{"formula": "Fe3Pt2Al", "sg": "Cmmm, no. 65", "xc": "r²SCAN+rVV10", "max. atomic moment [μ_B]": 3.04, "magnetisation μ0M [T]": 1.33, "absolute spin polarisation at the Fermi level [%]": 29, "energy change from FM to the most stable non-FM ordering [meV per magnetic atom]": 62}
{"formula": "Hg4Zn2SeS2Te3", "sg": "Pm, no. 6", "xc": "PET-OMAD-S (machine-learned potential)", "E_form [eV atom⁻¹]": -0.26}
{"formula": "wurtz-stannite AgCd2GaS4", "xc": "HSE06", "calculated band-gap energy [eV]": 2.25, "experiment": "optical gap = 2.15 eV (orthorhombic, 300 K)"}
{"formula": "SmTiTaO6", "sg": "Pna21, no. 33", "xc": "r2SCAN", "density [g/cm³]": 7.28, "energy relative to competing phases [meV/atom]": -14}
{"formula": "ZrN/HfO2 (2.3 nm)/SiO2 (0.7 nm) gate stack with 1 Ti and 1 Zr in the cap plane, 3 vacancies in the oxygen plane and 4 vacancies in the contact plane", "xc": "VASP (PBE)", "gate-source threshold voltage [V]": 0.0873, "sheet carrier concentration in the channel [10¹²/cm²]": 8.79, "effective work function [eV]": 4.30}
{"formula": "ordered Ga0.5Sc0.5N", "sg": "R3m, no. 160", "xc": "PBE", "hole effective mass mh* harmonically averaged over directions [m_0]": 0.832}
{"formula": "YBiSe3", "sg": "P2/m, no. 10", "xc": "PBE", "magnetic moment [μB/atom]": 0.00}
{"formula": "Hg3ZrSe2Cl6", "sg": "P21/c", "xc": "r²SCAN+rVV10", "E_form [eV atom⁻¹]": -1.28}
{"formula": "BiMnF8", "sg": "C2/m, no. 12", "xc": "r²SCAN+U", "volume per atom [A^3/atom]": 14.0}
{"formula": "Ag7CuI5Br3", "sg": "R3m", "xc": "HSE06", "calculated minimum direct energy gap [eV]": 2.26}
{"formula": "YNi3Ge2", "sg": "P6/mmm, no. 191", "xc": "r2SCAN", "volume per atom [A^3/atom]": 14.7}
{"formula": "mawbyite (H2PbFe2As2O10)", "xc": "HSE06", "remark": "not the ground state", "calculated maximum gap around the Fermi energy [eV]": 3.026, "calculated HOMO-LUMO gap [eV]": 3.026, "maximum atom-resolved spin moment [μ_B]": 4.070}
{"formula": "SrCrO2", "sg": "P4/mmm, no. 123", "case": "transition: Néel", "xc": "r²SCAN linear response, mean field", "molecular-field Néel point from a linear-response calculation [K]": 886}
{"formula": "perovskite potassium magnesium fluoride", "sg": "Pm-3m, no. 221", "case": "at 3 GPa", "xc": "PBEsol", "volume per atom [A^3/atom]": 12.2, "experiment": "KMgF3 (Pm-3m) at ambient pressure: volume = 12.70 Å³/atom (diffraction)"}
{"formula": "IrRh", "sg": "P4/mmm, no. 123", "xc": "LDA", "volume per atom [A^3/atom]": 13.6}
{"formula": "SrRh2GeSi", "sg": "I4mm, no. 107", "xc": "PBEsol", "density [g/cm³]": 7.28, "DOS(EF) [per eV per atom]": 0.29}
{"formula": "OsS2 (osmium disulfide)", "sg": "Pnnm, no. 58", "xc": "PBEsol", "remark": "without LO-TO splitting", "highest optical phonon frequency at Γ [cm^-1]": 516}
{"formula": "PtAlCu2", "sg": "I-4m2, no. 119", "xc": "PBEsol", "D(E) averaged from about 0.2 eV below to about 0.2 eV above EF [states/eV per atom]": 0.329, "average band velocity magnitude at EF [10⁵ m/s]": 7.886, "G_Hill [GPa]": 58.03, "Hill Young's modulus EH [GPa]": 157.8, "stiffness matrix element C11 [GPa]": 229.6, "stiffness matrix element C12 [GPa]": 156.8}
{"formula": "YGe3", "sg": "Cmcm, no. 63", "xc": "r2SCAN", "density [g/cm³]": 6.15, "energy relative to competing phases [meV/atom]": 46, "DOS(EF) [per eV per atom]": 0.28}
{"formula": "NbCoGe", "sg": "Pnma, no. 62", "xc": "r2SCAN", "remark": "the magnetic order is undecided", "max. atomic moment [μ_B]": 0.55, "magnetisation μ0M [T]": 0.00, "absolute spin polarisation at the Fermi level [%]": 0.0, "energy change from FM to the most stable non-FM ordering [meV per magnetic atom]": -2.2}
{"formula": "Sr2LuTaO6", "sg": "Fm-3m", "xc": "r²SCANh", "E_form [eV atom⁻¹]": -3.44}
{"formula": "Mn2ZnAs2", "sg": "P-4m2, no. 115", "xc": "r²SCAN+rVV10", "density [g/cm³]": 5.46, "energy relative to competing phases [meV/atom]": 44, "cohesive energy [eV atom⁻¹]": 3.27}
{"formula": "rutile vanadium dioxide(100)", "sg": "P42/mnm, no. 136", "case": "6.8 Å film", "xc": "r²SCAN+rVV10", "calculated band-gap energy [eV]": 0.00, "experiment": "bulk VO2 (phase not stated): band gap = 0.6 eV (approximate value)"}
{"formula": "Ba2GaTaO6", "sg": "Fm-3m, no. 225", "case": "temperature: 300", "xc": "Boltzmann equation in PET-MAD, on a structure that the potential relaxed and DFT didn't", "off-diagonal fraction κOD/κL at 300 K (phonon Boltzmann transport, MLFF) [%]": 4, "relative contribution of four-phonon processes to the scattering of heat-carrying modes at 300 K, from the Boltzmann transport equation with a machine-learned potential [%]": 5, "mean free path above which phonons carry half of the heat at 300 K (Boltzmann transport, machine-learned potential) [nm]": 30.7, "κph(300 K) along a from Boltzmann transport with a machine-learned force field [W/m·K]": 9.61, "phononic thermal conductivity κph parallel to the crystallographic b axis at 300 K from the BTE with a machine learning potential (MLP) [W/m·K]": 9.61, "c-axis κ_lat at 300 K from Boltzmann transport with a machine-learned force field [W/m·K]": 9.61}
{"formula": "LaBiFeAuO6", "sg": "Pc, no. 7", "xc": "r²SCAN+U", "density [g/cm³]": 8.43}
{"formula": "N2S3O2", "sg": "P21", "xc": "r²SCAN+rVV10", "E_form [eV atom⁻¹]": -0.15}
{"formula": "Rb2CoPdF6", "sg": "P4/mmm, no. 123", "xc": "r²SCAN+U", "density [g/cm³]": 5.00}
{"formula": "α-Ga4GeO8", "xc": "PBE", "density [g/cm³]": 5.41, "energy relative to competing phases [meV/atom]": -6, "cohesive energy [eV atom⁻¹]": 4.79}
{"formula": "Hg2GeS4", "sg": "I-42m, no. 121", "xc": "HSE06", "calculated minimum direct energy gap [eV]": 2.06}
{"formula": "Ti2Ni2InSb", "sg": "P-4m2", "xc": "r2SCAN", "volume per atom [A^3/atom]": 17.2}
{"formula": "NbRu2Ir", "sg": "P4/mmm, no. 123", "xc": "PET-MAD-S 1.6 (machine-learned potential)", "G_Hill [GPa]": 129.2, "Hill Young's modulus EH [GPa]": 331.1, "stiffness matrix element C11 [GPa]": 365.2, "stiffness matrix element C12 [GPa]": 193.0, "stiffness matrix element C13 [GPa]": 206.5, "stiffness matrix element C33 [GPa]": 336.4}
{"formula": "monoclinic InGaO3(100)", "sg": "C2/m, no. 12", "case": "12.9 Å film", "xc": "PBE", "γ_surf [J m-2]": 0.40}